First-principles data

CAN-type SiO2 at 345 K and 1 bar (Xe alone) was studied in VASP (PBE-D3), where its heat of adsorption Q$_{ads}$ equals 35.4 kJ mol⁻¹, its barrier for diffusion through the framework equals 0.117 RT and its log₁₀[K$_{H}$/(mmol g⁻¹ bar⁻¹)] equals 1.46. Within DFT (PBE), Cs1 Ir1 S2 (P-3m1) is found to have a density of 6.99 g cm⁻³, a signed distance to the hull of all other phases (positive above) of 16 meV/atom and an E$_{coh}$ of 4.17 eV atom⁻¹. ZrSCl (Cmcm) was studied in r²SCAN+rVV10, where its formation enthalpy equals -1.98 eV atom⁻¹. Within r2SCAN meta-GGA, tetragonal ThRuSi$_{3}$ (I4mm) is found to have a formation enthalpy of -0.74 eV atom⁻¹. monoclinic Ti$_{2}$O$_{3}$(OH)$_{2}$·2H$_{2}$O (Cm) was studied in r²SCAN+rVV10, where its magnetic moment equals 0.00 μB per atom. Within DFT-LDA, B1 ZnO is found to have a V/N of 9.5 Å^3/atom. Experiment gives ZnO (P63mc) a volume of 11.90 Å³/atom (293 K, diffraction). tetragonal ThCoBeGa$_{2}$ (I4mm) was studied in r2SCAN meta-GGA, where its density equals 8.74 g cm⁻³, its signed distance to the hull of all other phases (positive above) equals 161 meV/atom, its E$_{coh}$ equals 4.38 eV atom⁻¹ and its DOS(E$_{F}$) equals 0.41 per eV per atom. triclinic PbGeBr$_{2}$Cl$_{2}$ (P1) was studied in r²SCAN+rVV10 (remark: without LO-TO splitting), where its highest phonon wavenumber at q = 0 (without LO–TO splitting) equals 251 cm^-1. a (100)-oriented orthorhombic IrPtSi surface (Pnma) was studied in r2SCAN meta-GGA, where its work function equals 5.14 eV. Within r2SCAN meta-GGA, trigonal Zr$_{2}$TaC$_{2}$N (P-3m1) is found to have a lowest zone-center optical phonon frequency (negative if imaginary) of 128.2 cm^-1. Within PET-OMat-S (machine-learned potential), half-Heusler TiNiSi (remark: doubtful) is found to have a mean κ$_{lat}$ (T = 300 K) of 31.44 W/m-K and an orientation-averaged phonon thermal conductivity at 300 K for isotopically pure material of 35.74 W/m-K. orthorhombic ErOsSi (Pnma) was studied in DFT (PBE) (remark: 4f moments left out), where its magnetic moment equals 0.00 μB per atom. tetragonal ThRhPd$_{2}$ (P4/mmm) was studied in DFT (PBEsol), where its 300 K nanowire resistivity for a square cross section 8 nm on a side equals 15.6 μΩ-cm. Within r2SCAN meta-GGA, YbU2ON2 (I4/mmm) is found to have a largest atomic magnetic moment of 1.57 Bohr magnetons, a saturation magnetisation μ_0M_s of 0.00 T, a magnitude of the spin polarisation P at the Fermi energy of 0.0 % and an energetic preference for ferromagnetism over the lowest-lying alternative ordering of -6 meV per magnetic atom. Within DFT (PBE), ThFe4P12 (Im-3) is found to have a V/N of 14.0 Å^3/atom. When ThFe4P12 (Im-3) is measured, the volume is 13.96 Å³/atom (diffraction). Within r2SCAN meta-GGA, cubic RuPd$_{3}$Al$_{4}$ (Im-3m) is found to have a density of 7.90 g cm⁻³, a signed distance to the hull of all other phases (positive above) of 40 meV/atom, an E$_{coh}$ of 4.99 eV atom⁻¹ and a DOS(E$_{F}$) of 0.41 per eV per atom. Within r2SCAN meta-GGA, tetragonal RbMgI$_{2}$Br (P4/mbm) is found to have a density of 4.04 g cm⁻³, a signed distance to the hull of all other phases (positive above) of 61 meV/atom and an E$_{coh}$ of 2.78 eV atom⁻¹. Within HSE06 hybrid DFT, triclinic Lu$_{3}$TaO$_{4}$N$_{2}$ (P1) is found to have a formation enthalpy of -2.79 eV atom⁻¹. cubic LiMgTl$_{2}$ (Fm-3m) was studied in DFT (PBEsol), where its density equals 8.21 g cm⁻³ and its DOS(E$_{F}$) equals 0.43 per eV per atom. hexagonal Co$_{3}$Be$_{3}$BP$_{2}$ (P-62m) was studied in r2SCAN meta-GGA, where its magnetic moment equals 0.00 μB per atom. Ga3O4F (P-3) was studied in r²SCAN+rVV10, where its shear modulus μ equals 55.2 GPa and its E-modulus equals 144 GPa. monoclinic KBaScGe$_{2}$O$_{7}$ (Cc) was studied in DFT (PBEsol), where its density equals 4.67 g cm⁻³. orthorhombic EuCN$_{2}$ (Pnma) was studied in r2SCAN meta-GGA, where its V/N equals 16.1 Å^3/atom. Within MACE-MPA-0+D3(BJ) (machine-learned potential), B2PSb (R3m) (+3% biaxial strain in the (0001) plane) (remark: without LO-TO splitting) is found to have a highest phonon wavenumber at q = 0 (without LO–TO splitting) of 565 cm^-1.